Simulation summary

crystal & space group & case & functional & remark & result & experimental value \\
\hline
HgLa5Te4 & I4/m & - & r2SCAN+rVV10 & - & width of hyperbolic range 0.00 eV; mean interband ε2 from 800 to 2500 nm 26 & - \\
chalcopyrite AgGaSe2 & I-42d & interstitial Se & r2SCAN+rVV10 with HSE06 band edges & - & zero phonon line (electron capture at charge +1) 1.12 eV; relaxation energy (electron capture at charge +1) 0.09 eV; emission peak if radiative (electron capture at charge +1) 1.03 eV; emission width at 300 K (electron capture at charge +1) 0.16 eV & - \\
pyrite PtN2 & - & - & DFT-HSE06 & - & theoretical widest gap near the Fermi level 2.408 eV; theoretical gap between filled and empty levels 2.408 eV & - \\
C3H6KO7P & P212121 & - & r2SCAN+rVV10 & - & mean Bader charge (K) 0.90 e; mean Bader charge (H) 0.37 e; mean Bader charge (C) 0.90 e; mean Bader charge (P) 3.86 e; mean Bader charge (O) -1.38 e & - \\
Sc7Ge2Te2 & Imm2 & +1.5% uniaxial strain along [001] & PET-MAD-S 1.6 (machine-learned potential) & - & energy relative to the unstrained cell 1.315 meV/atom; uniaxial stress, positive in tension 1.221 GPa & - \\
SnCaN2 & R-3m & - & r2SCAN+SOC & - & valence spin splitting 0.00 meV; valence spin splitting coefficient α 0.00 eV Å; conduction spin splitting 0.00 meV; conduction spin splitting coefficient α 0.00 eV Å & - \\
Ga3Pd2Mg4 & C2/m & - & DFT-r2SCAN & - & field gradient Vzz (Pd) 4.37 ×10²¹ V/m²; field gradient's asymmetry (Pd) 0.32; quadrupole coupling size (Pd) 69.7 MHz; highest NQR line (Pd) 20.5 MHz & - \\
Al3PdBa & I4mm & - & DFT-r2SCAN & - & mean Bader charge (Ba) 1.18 e; mean Bader charge (Pd) -2.19 e; mean Bader charge (Al) 0.34 e & - \\
AlN3H9Cl3 & P-1 & - & r2SCAN+SOC & - & valence spin splitting 0.00 meV; valence spin splitting coefficient α 0.00 eV Å; conduction spin splitting 0.00 meV; conduction spin splitting coefficient α 0.00 eV Å & - \\
ZrPd4Au4 & I4/mmm & - & EAM (force field) & - & volume 17 Å³/atom & - \\
RbTaO3 & Pm-3m & - & DFT-PBEsol & without LO-TO splitting & top optical phonon 487 cm-1 & - \\
Al2InSb3 & Cc & Pm_{In} center, under the most favorable growth conditions for the defect & r2SCAN+rVV10 with HSE06 band edges & - & formation energy with Fermi level in mid gap 2.33 eV & - \\
MgRh2IrO6 & R3 & at 600 K & DFT-r2SCAN & - & median free path (heat carriers) 39 nm; median speed (heat carriers) 3.4 km/s; median lifetime (heat carriers) 11 ps & - \\
NiAs-type BiRh & - & - & DFT-r2SCAN & - & colour CIELAB (L*) 76; colour CIELAB (a*) 4; colour CIELAB (b*) 9; colour CIELAB (C*) 10 & - \\
SiO2-La2O3-Nb2O5-Al2O3 glass (16.8 mol% La2O3, 13.3 mol% Nb2O5 and 9.8 mol% Al2O3, balance SiO2) & - & - & r2SCAN+rVV10 & a learned potential made the glass & harmonic heat capacity (500 K) 0.626 J/(g K); harmonic heat capacity (600 K) 0.657 J/(g K) & - \\
AuHf4GeN2 & P-6m2 & - & DFT-r2SCAN & - & electrons per atom (filled shells, Ge 4p) 2.8; band centre from the Fermi level (filled shells, Ge 4p) -3.52 eV; electrons per atom (filled shells, N 2p) 4.0; band centre from the Fermi level (filled shells, N 2p) -5.93 eV & - \\
ZnSO4 & Cmcm & - & DFT-r2SCAN & - & elastic constant (C44) 40.4 GPa; elastic constant (C55) 44.8 GPa; elastic constant (C66) 43.9 GPa & - \\
SnRb2TeSe2 & P-1 & - & r2SCAN+rVV10 & - & volume 38 Å³/atom & - \\
Ta (110)/B-type pentoxide-structured Ta2O5 (111) stack & - & - & r2SCAN+rVV10 with HSE06 band edges & - & electron barrier 0.48 eV & Ta on Ta2O5: Schottky barrier for electrons = 1.5 eV (passive or anodic film on its parent metal, in electrolyte, internal photoemission) \\
V2Mg3O8 & R-3m & Al_{Mg} center, under the most favorable growth conditions for the defect & r2SCAN with HSE06 band edges & further charges may be stable & formation energy with Fermi level in mid gap 0.12 eV & - \\
Ca3Ni8In & R3m & at 5 GPa & DFT-r2SCAN & - & density of states within about 0.4 eV of the Fermi level 0.760 states/eV per atom & - \\
FePd2Zn & I4/mmm & spins 90° spiral & DFT-PBEsol & - & net moment 0.0 μB/atom & - \\
PtPdRb2O4 & Amm2 & +2.4% (100) biaxial strain & PBEsol+DMFT & - & largest lasting moment of a d shell in the paramagnet 0.062 μB; largest instantaneous moment of a d shell 0.904 μB; mass enhancement of the quasiparticles 1.007 & - \\
SrCa3O4 & Pm-3m & - & DFT-r2SCAN & - & density 3.83 g/cm³; energy above competing phases 45 meV/atom; cohesive energy 5.54 eV/atom & - \\
AlNiPt2 & Cmmm & - & DFT-r2SCAN & - & states at the Fermi level per eV per atom of its element (Pt 5d) 0.39; states at the Fermi level per eV per atom of its element (Ni 3d) 1.11; states at the Fermi level per eV per atom of its element (Al 3p) 0.15 & - \\
Ni12Y2P7 & P-3 & - & DFT-r2SCAN & - & mean Bader charge (Y) 1.72 e; mean Bader charge (Ni) 0.09 e; mean Bader charge (P) -0.65 e & - \\
PtPd3B & Immm & - & DFT-r2SCAN & - & field gradient Vzz (B) 0.15 ×10²¹ V/m²; quadrupole coupling size (B) 0.144 MHz; highest NQR line (B) 0.073 MHz & - \\
Ga2Ru & Fddd & under an applied pressure of 3 GPa & DFT-HSE06 & without LO-TO splitting & top optical phonon 304 cm-1 & - \\
Heusler GaCo2Fe & - & - & SOGGA & without LO-TO splitting & top optical phonon 273 cm-1 & - \\
Si4Se3S & Pmn21 & - & r2SCAN+rVV10 & - & net moment 0.0 μB/atom & - \\
CuTi2Sb3 & P-4m2 & - & DFT-r2SCAN & - & volume 20 Å³/atom & volume = 22.18 Å³/atom (diffraction) \\
CoNbGe & Pnma & - & DFT-r2SCAN & - & elastic constant (C11) 312 GPa; elastic constant (C12) 128 GPa; elastic constant (C13) 113 GPa; elastic constant (C22) 280 GPa; elastic constant (C23) 148 GPa; elastic constant (C33) 338 GPa & - \\